First-principles data

Q: What does r2SCAN give for Hf2ZnN (P6_3/mmc) (remark: metallic, and in good metals electrons carry most of the heat)?
A: The electronic thermal conductivity by Wiedemann Franz at 300 K (PBEsol) is 19 W/(m K), the bulk over shear modulus is 1.62, the longitudinal sound speed is 4.90 km/s, the transverse sound speed is 2.85 km/s, the mean sound speed is 3.16 km/s, the Debye temperature is 377 K and the minimum lattice thermal conductivity is 0.95 W/(m K).

Q: What does r2SCAN give for Ca2NiPdZn (Imm2) (remark: metallic, and in good metals electrons carry most of the heat)?
A: The electronic thermal conductivity by Wiedemann Franz at 300 K is 65 W/(m K), the bulk over shear modulus is 2.27, the longitudinal sound speed is 4.55 km/s, the transverse sound speed is 2.40 km/s, the mean sound speed is 2.68 km/s, the Debye temperature is 294 K and the minimum lattice thermal conductivity is 0.70 W/(m K).

Task: estimate the r2SCAN result for TbZnSn (P63/mmc) (remark: metallic, and in good metals electrons carry most of the heat).
Answer: electronic thermal conductivity by Wiedemann Franz at 300 K 24 W/(m K), bulk over shear modulus 1.43, longitudinal sound speed 4.10 km/s, transverse sound speed 2.47 km/s, mean sound speed 2.73 km/s, Debye temperature 285 K and minimum lattice thermal conductivity 0.62 W/(m K)

Q: What does r2SCAN give for TaNb5 (Cmmm) (remark: metallic, and in good metals electrons carry most of the heat)?
A: The electronic thermal conductivity by Wiedemann Franz at 300 K is 32 W/(m K), the bulk over shear modulus is 5.59, the longitudinal sound speed is 4.73 km/s, the transverse sound speed is 1.80 km/s, the mean sound speed is 2.04 km/s, the Debye temperature is 232 K and the minimum lattice thermal conductivity is 0.67 W/(m K).

Task: estimate the r2SCAN result for NiRhP (P4/nmm) (remark: metallic, and in good metals electrons carry most of the heat).
Answer: electronic thermal conductivity by Wiedemann Franz at 300 K 38 W/(m K), bulk over shear modulus 2.67, longitudinal sound speed 6.30 km/s, transverse sound speed 3.15 km/s, mean sound speed 3.53 km/s, Debye temperature 461 K and minimum lattice thermal conductivity 1.3 W/(m K)

Task: estimate the r2SCAN result for Ba12PtAu6 (R-3) (remark: metallic, and in good metals electrons carry most of the heat).
Answer: electronic thermal conductivity by Wiedemann Franz at 300 K 4.0 W/(m K), bulk over shear modulus 2.75, longitudinal sound speed 2.24 km/s, transverse sound speed 1.11 km/s, mean sound speed 1.25 km/s, Debye temperature 105 K and minimum lattice thermal conductivity 0.20 W/(m K)

Q: What does r2SCAN give for SrRuSi3 (I4mm) (remark: metallic, and in good metals electrons carry most of the heat)?
A: The electronic thermal conductivity by Wiedemann Franz at 300 K is 23 W/(m K), the bulk over shear modulus is 2.67, the longitudinal sound speed is 5.60 km/s, the transverse sound speed is 2.80 km/s, the mean sound speed is 3.14 km/s, the Debye temperature is 356 K and the minimum lattice thermal conductivity is 0.90 W/(m K).

Q: What does r2SCAN give for Li2PtIn (F-43m) (remark: metallic, and in good metals electrons carry most of the heat)?
A: The electronic thermal conductivity by Wiedemann Franz at 300 K is 82 W/(m K), the bulk over shear modulus is 3.33, the longitudinal sound speed is 3.65 km/s, the transverse sound speed is 1.69 km/s, the mean sound speed is 1.90 km/s, the Debye temperature is 226 K and the minimum lattice thermal conductivity is 0.62 W/(m K).

Task: estimate the r2SCAN result for kagome Fe3Sn2 (T = 300 K) (remark: metallic, and in good metals electrons carry most of the heat; the lattice part leaves out scattering by electrons, so may be too high).
Answer: electronic thermal conductivity by Wiedemann Franz at 300 K (PBEsol) 14 W/(m K), lattice thermal conductivity 1.7 W/(m K), isotopically pure lattice thermal conductivity 1.7 W/(m K), lattice thermal conductivity in 100 nm grains 1.5 W/(m K), lattice thermal diffusivity 0.71 mm²/s, isochoric heat capacity 2.39 MJ/(m³ K) and heat capacity weighted anharmonic linewidth percent of frequency 3.1

As measured, Nb4NiSi (P4/mcc) has a Debye temperature of 415 K (calorimetric, heat capacity).
Q: What does r2SCAN give for Nb4NiSi (P4/mcc) (remark: metallic, and in good metals electrons carry most of the heat)?
A: The electronic thermal conductivity by Wiedemann Franz at 300 K is 7.9 W/(m K), the bulk over shear modulus is 1.81, the longitudinal sound speed is 6.60 km/s, the transverse sound speed is 3.72 km/s, the mean sound speed is 4.14 km/s, the Debye temperature is 490 K and the minimum lattice thermal conductivity is 1.2 W/(m K).

Q: What does r2SCAN+rVV10 give for Pd3Te4 (Fd-3m) (remark: metallic, and in good metals electrons carry most of the heat)?
A: The electronic thermal conductivity by Wiedemann Franz at 300 K (r2SCAN) is 18 W/(m K), the bulk over shear modulus is 5.41, the longitudinal sound speed is 3.69 km/s, the transverse sound speed is 1.42 km/s, the mean sound speed is 1.61 km/s, the Debye temperature is 164 K and the minimum lattice thermal conductivity is 0.42 W/(m K).

Task: estimate the r2SCAN result for MgPtZn2 (I4/mmm) (remark: metallic, and in good metals electrons carry most of the heat).
Answer: electronic thermal conductivity by Wiedemann Franz at 300 K 94 W/(m K), bulk over shear modulus 2.39, longitudinal sound speed 4.43 km/s, transverse sound speed 2.30 km/s, mean sound speed 2.57 km/s, Debye temperature 313 K and minimum lattice thermal conductivity 0.84 W/(m K)

Q: What does r2SCAN give for YHf2N3 (P-3m1) (remark: metallic, and in good metals electrons carry most of the heat)?
A: The electronic thermal conductivity by Wiedemann Franz at 300 K is 48 W/(m K), the bulk over shear modulus is 1.42, the longitudinal sound speed is 6.55 km/s, the transverse sound speed is 3.95 km/s, the mean sound speed is 4.37 km/s, the Debye temperature is 561 K and the minimum lattice thermal conductivity is 1.5 W/(m K).

Q: What does r2SCAN give for MnFeNi6 (P4/mmm) (remark: metallic, and in good metals electrons carry most of the heat)?
A: The electronic thermal conductivity by Wiedemann Franz at 300 K (PBEsol) is 240 W/(m K), the bulk over shear modulus is 1.91, the longitudinal sound speed is 6.26 km/s, the transverse sound speed is 3.48 km/s, the mean sound speed is 3.87 km/s, the Debye temperature is 518 K and the minimum lattice thermal conductivity is 1.5 W/(m K).

Q: What does r2SCAN give for eta2-CuAl (C2/m) (remark: metallic, and in good metals electrons carry most of the heat)?
A: The electronic thermal conductivity by Wiedemann Franz at 300 K is 150 W/(m K), the bulk over shear modulus is 1.61, the longitudinal sound speed is 6.50 km/s, the transverse sound speed is 3.79 km/s, the mean sound speed is 4.20 km/s, the Debye temperature is 523 K and the minimum lattice thermal conductivity is 1.4 W/(m K).

Q: What does r2SCAN give for TaWN (P4/nmm) (remark: metallic, and in good metals electrons carry most of the heat)?
A: The electronic thermal conductivity by Wiedemann Franz at 300 K is 53 W/(m K), the bulk over shear modulus is 1.77, the longitudinal sound speed is 5.94 km/s, the transverse sound speed is 3.37 km/s, the mean sound speed is 3.75 km/s, the Debye temperature is 482 K and the minimum lattice thermal conductivity is 1.3 W/(m K).

Q: What does r2SCAN give for ScMgZr2C (P4/mmm) (remark: metallic, and in good metals electrons carry most of the heat)?
A: The electronic thermal conductivity by Wiedemann Franz at 300 K is 19 W/(m K), the bulk over shear modulus is 1.30, the longitudinal sound speed is 7.08 km/s, the transverse sound speed is 4.36 km/s, the mean sound speed is 4.81 km/s, the Debye temperature is 533 K and the minimum lattice thermal conductivity is 1.2 W/(m K).

Q: What does r2SCAN give for LaMgIr2Ge2 (P-3m1) (remark: metallic, and in good metals electrons carry most of the heat)?
A: The electronic thermal conductivity by Wiedemann Franz at 300 K is 25 W/(m K), the bulk over shear modulus is 5.64, the longitudinal sound speed is 3.92 km/s, the transverse sound speed is 1.49 km/s, the mean sound speed is 1.69 km/s, the Debye temperature is 188 K and the minimum lattice thermal conductivity is 0.54 W/(m K).

Q: What does r2SCAN give for Mg2RhAu (P4/mmm) (remark: metallic, and in good metals electrons carry most of the heat)?
A: The electronic thermal conductivity by Wiedemann Franz at 300 K is 120 W/(m K), the bulk over shear modulus is 2.08, the longitudinal sound speed is 4.53 km/s, the transverse sound speed is 2.45 km/s, the mean sound speed is 2.74 km/s, the Debye temperature is 325 K and the minimum lattice thermal conductivity is 0.83 W/(m K).

Q: What does r2SCAN give for Ti4GaN2 (Cmcm) (remark: metallic, and in good metals electrons carry most of the heat)?
A: The electronic thermal conductivity by Wiedemann Franz at 300 K is 21 W/(m K), the bulk over shear modulus is 1.61, the longitudinal sound speed is 8.00 km/s, the transverse sound speed is 4.66 km/s, the mean sound speed is 5.17 km/s, the Debye temperature is 666 K and the minimum lattice thermal conductivity is 1.8 W/(m K).

Task: estimate the r2SCAN result for ErIr3B2 (P6/mmm) (remark: metallic, and in good metals electrons carry most of the heat).
Answer: electronic thermal conductivity by Wiedemann Franz at 300 K 14 W/(m K), bulk over shear modulus 1.98, longitudinal sound speed 5.30 km/s, transverse sound speed 2.91 km/s, mean sound speed 3.25 km/s, Debye temperature 409 K and minimum lattice thermal conductivity 1.1 W/(m K)

Task: estimate the r2SCAN result for NiCuP (F-43m) (remark: metallic, and in good metals electrons carry most of the heat).
Answer: electronic thermal conductivity by Wiedemann Franz at 300 K 92 W/(m K), bulk over shear modulus 2.72, longitudinal sound speed 6.00 km/s, transverse sound speed 2.98 km/s, mean sound speed 3.35 km/s, Debye temperature 429 K and minimum lattice thermal conductivity 1.2 W/(m K)

Task: estimate the r2SCAN result for ZrIn2Ga (I4/mmm) (remark: metallic, and in good metals electrons carry most of the heat).
Answer: electronic thermal conductivity by Wiedemann Franz at 300 K 64 W/(m K), bulk over shear modulus 1.48, longitudinal sound speed 4.75 km/s, transverse sound speed 2.83 km/s, mean sound speed 3.13 km/s, Debye temperature 340 K and minimum lattice thermal conductivity 0.77 W/(m K)